Calculated properties

1. Na6VF12 (space group P-1): r2SCAN per-atom electron population of the occupied V(3d) states 2.6, mean energy of the filled vanadium 3d states measured from the valence band edge -5.51 eV, per-atom electron population of the occupied F(2p) states 5.6, mean energy of the filled fluorine 2p states measured from the valence band edge -2.40 eV
2. KTi4O4N2 (space group P21/m): r2SCAN atomic volume 12.3 Å³ per atom
3. HgCd2SeS2 (space group Cmc21), electrons in the conduction band: HSE06 + SOC absolute Seebeck coefficient S(T = 600 K) at doping level N = 1e+18 cm⁻³ -318 μV K⁻¹, absolute Seebeck coefficient S(T = 600 K) at doping level N = 1e+19 cm⁻³ -142 μV K⁻¹, absolute Seebeck coefficient S(T = 600 K) at doping level N = 1e+20 cm⁻³ -44 μV K⁻¹
4. lithium tungsten bromide Li2WBr6 (space group R-3): HSE06 calculated single-layer band gap 1.16 eV
5. half-Heusler ErAuSn (space group F-43m): r2SCAN (remark: 4f levels left out) calculated electronic band gap 0.12 eV
6. Ga2NP (space group R3m), under biaxial strain of -3% in the (0001) plane: SevenNet-0 (machine-learned potential) lowest optical-branch frequency at the BZ center (negative for an imaginary mode) 55.40 cm⁻¹
7. MnFe2Co3 intermetallic (space group P4/mmm): r2SCAN per-atom electron population of the occupied Mn(3d) states 5.8, occupied Mn 3d band center relative to the Fermi level -2.00 eV, per-atom electron population of the occupied Fe(3d) states 6.7, occupied Fe 3d band center relative to the Fermi level -3.07 eV, per-atom electron population of the occupied Co(3d) states 7.8, occupied Co 3d band center relative to the Fermi level -2.27 eV
8. nickel platinum iodide NiPt6I14 (space group Cmce): r2SCAN shear modulus 3 GPa, Young's modulus (Y) 7 GPa
9. Sn6CSi3 (space group R3m): PBEsol calculated density 5.443 g/cc, mean nearest-neighbour distance 2.501 angstrom, length of lattice vector a 3.751 angstrom, c lattice constant 60.71 angstrom, average nearest-neighbor distance at the 4-coordinate C site 2.183 angstrom
10. Sc3ZnO (space group Cmcm): r2SCAN formation energy per atom -1.49 eV per atom
11. C6H12CuN2O8 (space group Fdd2): r²SCAN+rVV10 elastic modulus c11 32.1 GPa, elastic modulus c12 18.8 GPa, elastic modulus c13 17.8 GPa, elastic modulus c22 50.7 GPa, elastic modulus c23 15.1 GPa, elastic modulus c33 79.7 GPa
12. Na3Tl3SrI8 (space group R-3m): r²SCAN+rVV10 formation energy per atom -1.25 eV per atom
13. C18H24N6NiS4 (space group C2): r²SCAN+rVV10 shifted to the HSE06 gap energy at which direct absorption first reaches 1 per micrometre 2.92 eV, calculated blueshift of the absorption onset from the bandgap 0.07 eV, energy at which direct absorption first reaches 10 per micrometre 2.96 eV, direct-transition absorption coefficient α(589 nm) 0.00 per μm, limiting efficiency of a 0.5-micrometre-thick solar cell based on the direct absorption spectrum 4.5 %
14. Cs2LiInCl6 (space group Fm-3m): PBEsol (remark: without LO-TO splitting) top zone-centre optical mode 278 cm⁻¹ [experimental value: Cs2LiInCl6 (R-3m): highest zone-centre phonon 321 cm⁻¹ (powder, Raman)]
15. Na2LaBiTe2S2 (space group P2/m): HSE06 conduction-band effective mass 0.24 m_e
16. PdCoO2 (01-12) (R-3m)/ZnO (10-10) (P63mc): r²SCAN+rVV10 with HSE06 band edges (remark: this method failed a lab check: a barrier's change between two metals on one substrate) Schottky barrier height for electrons 0.528 eV, Schottky barrier height for holes 1.99 eV
17. gold indium selenide AuIn2Se (space group Cmc21): r²SCAN+rVV10 mean ε2 over 800–2500 nm (interband only, no Drude term) 12
18. barium iron oxide Ba4Fe3O10 (space group Cmce): r²SCAN+U per-atom electron population of the occupied Ba(5p) states 5.9, mean energy of the filled barium 5p states measured from the valence band edge -11.26 eV, per-atom electron population of the occupied Fe(3d) states 5.7, mean energy of the filled iron 3d states measured from the valence band edge -5.28 eV, per-atom electron population of the occupied O(2p) states 5.1, mean energy of the filled oxygen 2p states measured from the valence band edge -2.64 eV
19. CaYAgSe3 (space group P21/m): r²SCAN+rVV10 atomic volume 24.5 Å³ per atom
20. Sr2LaAg6 (space group P6/mmm): r2SCAN elastic modulus c11 88.6 GPa, elastic modulus c12 58.1 GPa, elastic modulus c13 32.4 GPa, elastic modulus c33 47.0 GPa, elastic modulus c44 18.7 GPa
21. SnNb3(PO4)6 (space group R3): r2SCAN net magnetic moment μ 0.03 μ_B/atom
22. titanium gallium germanide Ti6GaGe (space group P-6m2): r2SCAN R at λ = 450 nm 52 %, R at λ = 550 nm 57 %, R at λ = 633 nm 54 %, R at λ = 650 nm 53 %
23. FeRuPtGe (space group Pmn21): r2SCAN calculated density 12.67 g/cc, energy relative to the most stable decomposition products 181 meV/atom, cohesive energy per atom 5.28 eV per atom, electronic DOS g(EF) 0.48 per eV per atom
24. Ir (111) (Fm-3m) on Se (10-10) (P3121): r²SCAN+rVV10 (remark: this method failed a lab check: work of separation) work of interfacial separation 2.46 J/m^2
25. hafnium carbide Hf6C (space group P-31m): r2SCAN atomic volume 20.2 Å³ per atom
26. rubidium osmium oxide Rb2OsO3 (space group P63/m): r²SCAN+rVV10 net magnetic moment μ 0.00 μ_B/atom
27. lead zinc bromide PbZn2Br6 (space group C2/c): r²SCAN+rVV10 mean energy of the filled bromine 4p states measured from the valence band edge -1.79 eV
28. F-43m CdTe(100) on Aea2 Si2CN4(100): r²SCAN+rVV10 work of interfacial separation 0.451 J/m^2, shortest nearest-neighbour distance across the interface 2.19 angstrom, interface dipole (ID) -0.924 eV
29. barium nickel germanide BaNi2Ge2 (space group Pnma), (110) face, outermost layer Ge, subsurface Ba: r2SCAN directionally averaged tensile surface stress 0.7 N/m
30. In3Al2P2As3 (space group Imm2): HSE06 calculated electronic band gap 1.47 eV
31. Ni7Al intermetallic (space group I4/mmm), under biaxial strain of +1.5% in the (100) plane: EAM (force field) energy difference ΔE with respect to the unstrained lattice 2.253 meV/atom, half-trace of the in-plane stress tensor (compression negative) 1.964 GPa
32. GeS (100) (Pnma) on InAs (110) (F-43m): r²SCAN+rVV10 work of interfacial separation 0.326 J/m^2, shortest nearest-neighbour distance across the interface 3.12 angstrom, interface dipole (ID) 0.0385 eV